We ran r²SCAN+U on BaLaBiNiO6 (P1) (at 300 K) and found that its frequency at 50% cumulative lattice thermal conductivity for 100 nm grains is 59 1/cm and its frequency at 90% cumulative lattice thermal conductivity for 100 nm grains is 202 1/cm.

We ran r²SCAN+U on Na2GaPuBr6 (R3) and found that its net magnetization is 0.18 T.

We ran DFT (PBEsol) on K2YO6I (Fm-3m) and found that its shear modulus (VRH average) is 79.34 GPa, its VRH Young's modulus is 196.7 GPa, its C11 is 274.7 GPa, its C12 is 51.21 GPa and its C44 is 62.90 GPa.

When Ti3BeB5 (P-62m) is calculated with DFT (PBEsol), the minimum eigenvalue of the electron-phonon resistivity tensor ρ_e-ph at 300 K is 6.49 μΩ·cm, the resistivity anisotropy ρ_max/ρ_min is 1.68, the electron-phonon resistivity at 77 K in the Ziman approximation is 0.21 μΩ·cm, the relative temperature coefficient of the electron-phonon resistivity, d(ln ρ)/dT, at 300 K is 0.536 % per K, the Drude scattering time τ at 300 K is 33.0 fs and the ħω_p (PBEsol) is 4.45 eV.

When a (001)-oriented IrPtB surface (Pnma) is calculated with r²SCAN+rVV10, the E_surf is 2.17 J/m².

We ran r2SCAN meta-GGA on HfTiRh (P4/nmm) and found that its DOS(E_F) (with SOC) is 0.54 per eV per atom and its cohesive energy with SOC is 5.94 eV per atom.

When Hf3Mo (Immm) (on the lattice of Ti3Mo) is calculated with HSE06 hybrid DFT, the lowest zone-center optical phonon frequency (negative if imaginary) is -26.55 1/cm.

When 3C-silicon carbide (F-43m) is calculated with r2SCAN meta-GGA, the 11 component of the elastic stiffness tensor in Voigt notation is 413 GPa, the 12 component of the elastic stiffness tensor in Voigt notation is 134 GPa and the 44 component of the elastic stiffness tensor in Voigt notation is 261 GPa. In the lab, it shows a C11 of 395 GPa, a C12 of 142 GPa (zinc blende (3C, beta), quoted earlier experiment) and a C44 of 256 GPa (zinc blende (3C, beta), quoted earlier experiment).

When IrPTe (P2_1/c) is calculated with r2SCAN meta-GGA, the E_form is -0.59 eV per atom.

When a (010)-oriented α-dibismuth trimolybdenum dodecaoxide surface (terminated by O over 5 O) is calculated with r2SCAN meta-GGA, the E_surf is 0.28 J/m².

We ran r2SCAN meta-GGA on Zr2Ir3Ga (P6_3/mmc) and found that its orbital-resolved DOS at E_F for Zr 4d (eV⁻¹ per Zr atom) is 0.82, its orbital-resolved DOS at E_F for Ir 5d (eV⁻¹ per Ir atom) is 0.46, its orbital-resolved DOS at E_F for Ga 4s (eV⁻¹ per Ga atom) is 0.049 and its orbital-resolved DOS at E_F for Ga 4p (eV⁻¹ per Ga atom) is 0.48.

We ran r2SCAN meta-GGA on SrAg3Ti4O12 (Im-3) and found that its average Bader volume per Ag atom is 14.2 Å3, its average Bader volume per Sr atom is 14.1 Å3, its average Bader volume per Ti atom is 6.9 Å3 and its average Bader volume per O atom is 11.4 Å3.

When Rb2MnSeS2 (C2/m) is calculated with HSE06 hybrid DFT, the calculated band gap E_g is 1.05 eV.

We ran rev-vdW-DF2 on NbNi3 (Pmmn) and found that its V/N is 12.2 Å^3/atom. When NbNi3 (Pmmn) is measured, the volume is 12.32 Å³/atom (diffraction).

When Y3Bi2Te (P-3m1) is calculated with r²SCAN+rVV10, the ω_p is 3.67 eV, the square root of the mean-square Fermi velocity is 7.17 ×10⁵ m/s, the bulk resistivity × electron mean free path is 26.7 ×10⁻¹⁶ Ω m², the ħω_p,min is 3.32 eV, the ħω_p (max) is 3.84 eV and the ρ × λ (best axis) is 24.5 ×10⁻¹⁶ Ω m².

We ran HSE06 hybrid DFT on Au substituting for In (Au_In) in a-O0.5714In0.1429Ga0.1429Zn0.1429 (mean of the individual site values) (remark: this method failed its lab check; a learned potential made the glass) and found that its transition level ε(0/2-) measured from the VBM is 2.27 eV and its transition level ε(0/2-) measured down from the CBM is 0.42 eV.